DFT results

Within r2SCAN+D3(BJ), YFI₂ [P6₃/mmc, no. 194] is found to have a lowest optical phonon at the zone centre (negative if imaginary) of 15.16 cm⁻¹.
WMoSe₄ [P6̄m2, no. 187] (at 300 K) was studied in r2SCAN+rVV10, where its median speed (heat carriers along the worst direction) equals 1.4 km/s and its median lifetime (heat carriers along the worst direction) equals 110 ps.
Within r2SCAN + spin-orbit coupling, VRh [Cmmm, no. 65] is found to have a magnetic anisotropy constant of 0.072 MJ/m³ and a magnetic anisotropy energy of 0.012 meV per magnetic atom.
KInCl₃ [R3̄, no. 148] was studied in LDA, where its shear modulus (Hill average) equals 4.13 GPa, its Young's modulus (Hill average) equals 11.69 GPa, its elastic constant C11 equals 46.29 GPa, its elastic constant C12 equals 29.04 GPa and its elastic constant C13 equals 17.65 GPa.
Nd₃GaO₆ [Cmc2₁, no. 36] was studied in r2SCAN (remark: 4f levels left out), where its computed band gap equals 4.3 eV.
Within r2SCAN+rVV10, C₆H₁₀N₈O₅ [P1̄, no. 2] is found to have a hole mass (at 20° from [11−1]) of 3.3 m_e and a hole mass (at 30° from [101]) of 7.6 m_e.
Electrons in K2AgTaS4 [Fddd] was studied in r2SCAN + spin-orbit coupling, where its Seebeck coefficient at 600 K (doping 1e+18 per cm³) equals -730 μV/K, its Seebeck coefficient at 600 K (doping 1e+19 per cm³) equals -532 μV/K, its Seebeck coefficient at 600 K (doping 1e+20 per cm³) equals -335 μV/K and its Seebeck coefficient at 600 K (doping 1e+21 per cm³) equals -143 μV/K.
U2VS6 [P21/c] was studied in r2SCAN, where its states at the Fermi level equals 0.48 per eV per atom.
Within PET-OMat-S (machine-learned potential), zinc aluminate spinel [Fd3̄m, no. 227] (-2.25% uniaxial strain along [111]) is found to have a volume of 10 Å³ per atom. As measured, unstrained ZnAl2O4 (Fd-3m) has a volume of 9.44 Å³/atom (diffraction).
V₂IrSi₂ [P4/mbm, no. 127] was studied in r2SCAN, where its mean Bader basin volume (V) equals 10.4 Å³, its mean Bader basin volume (Ir) equals 23.0 Å³ and its mean Bader basin volume (Si) equals 12.6 Å³.
perovskite potassium nickel trifluoride was studied in LAK, where its bulk modulus equals 92 GPa. In the lab, it shows a bulk modulus of 85.07 GPa (cubic perovskite, 298 K, adiabatic, from single-crystal elastic constants, ultrasonic pulse).
Within r2SCAN, K₄Cd₂SnGe [Amm2, no. 38] is found to have a hole mass (along b) of 0.52 m_e, a hole mass (along a) of 0.82 m_e and a hole mass (along c) of 2.4 m_e.
iridium(001) deposited on rock salt-type barium oxide (001) was studied in r2SCAN+rVV10 (remark: this method failed a lab check: a work of adhesion's change between two substrates), where its work of separation equals 1.38 J/m², its work of adhesion (at most twice the metal's surface energy) equals 1.38 J/m² and its contact angle equals 128 degrees.
Li₃Sr₂TaN₄ [Pnnm, no. 58] (at 300 K) was studied in r2SCAN, where its median free path (heat carriers) equals 37 nm, its median speed (heat carriers) equals 2.9 km/s and its median lifetime (heat carriers) equals 11 ps.
Fe₄(PO₄)₃ [Cc, no. 9] was studied in r2SCAN+U, where its net moment equals 0.0 μB per atom.
Within r2SCAN, lanthanum oxybromide (LaOBr) [P4/nmm, no. 129] is found to have a static permittivity of 15. When LaOBr (tetragonal layered, P4/nmm) is measured, the static permittivity is 9 (nanostructure, along c, 300 K, Dirac point shift in dual-gated graphene field-effect devices).
Electrons in La3AlO6 [Cmc21] was studied in r2SCAN + spin-orbit coupling, where its Seebeck coefficient at 300 K (doping 1e+18 per cm³) equals -606 μV/K, its Seebeck coefficient at 300 K (doping 1e+19 per cm³) equals -410 μV/K, its Seebeck coefficient at 300 K (doping 1e+20 per cm³) equals -232 μV/K and its Seebeck coefficient at 300 K (doping 1e+21 per cm³) equals -103 μV/K.
YZrCo8B2 [Cmmm] was studied in r2SCAN, where its field gradient Vzz (Y) equals 4.53 ×10²¹ V/m², its field gradient's asymmetry (Y) equals 0.34, its field gradient Vzz (Zr) equals 4.17 ×10²¹ V/m², its field gradient's asymmetry (Zr) equals 0.75, its quadrupole coupling size (Zr) equals 17.7 MHz and its highest NQR line (Zr) equals 4.89 MHz.
Within r2SCAN, IrAgZn₄ [C2/m, no. 12] is found to have a resistivity times mean free path along worst axis of 12.7 ×10⁻¹⁶ Ω m².
Within r2SCAN, Nb12PdIn3 [Pmmm] is found to have a unscreened plasma energy of free electrons of 2.67 eV, a least unscreened plasma energy over polarisations of 2.04 eV, a lowest plasmon of 18.82 eV, a plasmonic quality −ε1/ε2 at 633 nm of 0.27, a sunlight absorbed by an opaque piece of 35 % and a daylight through a 10 nm film of 18 %.
Mn₃Cr₂O₈ [C2/m, no. 12] was studied in HSE06, where its computed band gap equals 2.9 eV.
cobalt(0001) deposited on andalusite-type Al₂SiO₅(101) was studied in r2SCAN+rVV10 (remark: this method failed a lab check: a work of adhesion's change between two substrates), where its work of separation equals 0.98 J/m², its work of adhesion (at most twice the metal's surface energy) equals 0.98 J/m² and its contact angle equals 128 degrees.
Within r2SCAN+rVV10 with HSE06 band edges, tin(100) deposited on Hf-terminated orthorhombic perovskite-type strontium hafnate (010) is found to have an electron barrier of 2.30 eV.
Bi₂HfO₄S [P2₁/c, no. 14] was studied in r2SCAN+rVV10, without spin-orbit coupling, over all directions, where its mean electron mass equals 0.28 electron masses.
Within r2SCAN, Sr₃Ir₂Ge₄ [C2/m, no. 12] is found to have a states at the Fermi level per eV per atom of its element (Sr 4d) of 0.49, a states at the Fermi level per eV per atom of its element (Ir 5d) of 0.55, a states at the Fermi level per eV per atom of its element (Ge 4s) of 0.033 and a states at the Fermi level per eV per atom of its element (Ge 4p) of 0.40.
the a-Al₂O₃–crystalline Ti₃Mo interface, with 7 interfacial O atoms per nm² was studied in r2SCAN with HSE06 band edges (remark: a learned potential made the glass; doubtful), where its hole barrier equals 4.356 eV.
Within r2SCAN, BeCdHgS₃(112̄0) surface [P3m1, no. 156] (5.8 Å film) is found to have a surface electron affinity of 4.0 eV.
Cs₂Ag₂USe₄ [C2/m, no. 12] was studied in r2SCAN+rVV10, where its field gradient Vzz (Cs) equals -6.71 ×10²¹ V/m², its field gradient's asymmetry (Cs) equals 0.15, its quadrupole coupling size (Cs) equals 0.556 MHz, its highest NQR line (Cs) equals 0.119 MHz, its field gradient Vzz (Ag) equals -1.22 ×10²¹ V/m² and its field gradient's asymmetry (Ag) equals 0.83.
Ti₂GaN(0001) surface [P6₃/mmc, no. 194] (Ga termination above Ti) was studied in r2SCAN, where its work function equals 4.2 eV.
193Ir Mössbauer spectroscopy of HfTiIrPd [F4̄3m, no. 216] was studied in r2SCAN, where its isomer shift against Ir metal (Ir) equals 2.14 mm/s and its quadrupole splitting (Ir) equals 0.00 mm/s.
Mn₅Ge [Cmmm, no. 65] was studied in revTPSS, where its net moment equals 0.0 μB per atom.
Within r2SCAN+rVV10, Cs₃GaSe₃ [C2/m, no. 12] is found to have an energy of formation of -1.3 eV per atom.